Benchmark for Fe2P (P-62m)

Lattice constant c: calculated: vdW-DF3-opt2 3.452 Å; PBEsol 3.405 Å; r2SCAN+D3 3.384 Å; rev-vdW-DF2 3.428 Å; rVV10 3.45 Å; r2SCANh 3.372 Å; PBE 3.43 Å; revPBE 3.444 Å; vdW-DF2 3.519 Å; r2SCAN 3.4 Å; LDA 3.414 Å; OFR2 3.394 Å; r2SCAN+rVV10 3.392 Å; RPBE 3.45 Å | lab: 3.457 Å (powder X-ray diffraction); 3.458 Å (diffraction); 3.453 Å; 3.456 Å (Fe2P type)
Volume: calculated: vdW-DF3-opt2 10.76 Å³/atom; PBEsol, at 300 K with vibrations, on the crystal relaxed again in that 10.81 Å³/atom; PBE 11.1 Å³/atom; BEEF-vdW 11.18 Å³/atom; r2SCAN, at 300 K with vibrations 11.1 Å³/atom; optB86b-vdW 10.93 Å³/atom; revTPSS 10.71 Å³/atom; BLYP 11.69 Å³/atom; revPBE+D3 10.62 Å³/atom; PBEsol 10.54 Å³/atom; LDA 10.17 Å³/atom; r2SCAN 10.95 Å³/atom; r2SCAN+rVV10 10.87 Å³/atom; PBE0 12.63 Å³/atom | lab: 11.46 Å³/atom (295 K, diffraction); 10.77 Å³/atom (diffraction)
Band gap: calculated: PBE 0.00 eV; WC 0.00 eV; r2SCAN 0.00 eV; PBEsol 0.00 eV; revPBE 0.00 eV | lab: 0 eV (metallic, no gap)
Formation energy: calculated: HSEsol -0.276 eV/atom; HSE06+D3 -0.324 eV/atom; PBE -0.471 eV/atom; LDA -0.538 eV/atom; HSE06 -0.262 eV/atom; revPBE+D3 -0.607 eV/atom; PBEsol -0.563 eV/atom; LAK -0.122 eV/atom; PBE0 -0.266 eV/atom; MS2 -0.414 eV/atom; vdW-DF2 -0.18 eV/atom; BLYP -0.275 eV/atom; rVV10 -0.354 eV/atom; r2SCAN -0.306 eV/atom | lab: -161 kJ/mol, or -0.556 eV/atom (formation enthalpy, 298 K)
Density: calculated: PBEsol 7.377 g/cm³; r2SCAN 7.21 g/cm³; PBE 7.11 g/cm³ | lab: 6.8 g/cm³ (300 K)
Bulk modulus: calculated: HSE06 111 GPa; rev-vdW-DF2 218 GPa; PBE+U 79.8 GPa; PBE0 114 GPa; PBE+D3 223 GPa; AM05 239 GPa; PBEsol 237 GPa; optB88-vdW 212 GPa; rVV10 204 GPa; LDA 278 GPa; vdW-DF2 170 GPa; PBE 219 GPa; r2SCAN 226 GPa; r2SCAN, Reuss's bound at 300 K 205 GPa | lab: 165 GPa (powder)